According to lab measurements, EuSF (PbFCl type, P4/nmm, Z = 2) has a unit cell volume of 101 Å³.
In the laboratory, Li3Fe2P3O12 (R-3, hexagonal axes, Z = 6, diffraction) shows a unit cell volume of 1340 Å³.
In the laboratory, NiZr2 (cubic, Fd-3m, 96 atoms per cell, X-ray diffraction) shows a unit cell volume of 1810 Å³.
According to lab measurements, C11H6AgNO4 (P-1, 46 atoms per cell, 293 K, diffraction) has a unit cell volume of 475 Å³.
In the laboratory, MnH4Cl2O2 (C2/m, 18 atoms per cell, diffraction) shows a unit cell volume of 238 Å³.
In the laboratory, SrTiO3 (Pm-3m, 5 atoms per cell, powder X-ray diffraction) shows a unit cell volume of 60 Å³.
In the laboratory, Na6Cu9P8O32 (P-1, Z = 1, diffraction) shows a unit cell volume of 627 Å³.
According to lab measurements, Zr2Fe (I4/mcm, 12 atoms per cell, powder X-ray diffraction) has a unit cell volume of 227 Å³.
In the laboratory, GdAlO3 (Pnma, Z = 4, powder XRD) shows a unit cell volume of 207 Å³.
In the laboratory, MgPtSi (orthorhombic TiNiSi-type, Pnma, Z = 4, 300 K, Pnma setting, powder XRD) shows a unit cell volume of 192 Å³.
In the laboratory, Yb5In2Sb6 (Pbam, Z = 2, diffraction) shows a unit cell volume of 768 Å³.
According to lab measurements, UAgCu4 (AuBe5 type, F-43m, 24 atoms per cell) has a unit cell volume of 360 Å³.